With r²SCAN+rVV10, we obtain for Cs<sub>3</sub>W<sub>5</sub>S<sub>10</sub>F<sub>3</sub> (C2, no. 5) a total magnetic moment per atom of 0.00 μ_B/atom. Calculations on cubic Rb<sub>2</sub>S (at a pressure of 2 GPa) with r²SCAN+rVV10 yield an average volume per atom of 35.1 A^3/atom. Measurements on Rb2S (Fm-3m) at ambient pressure find a volume of 37.31 Å³/atom (diffraction).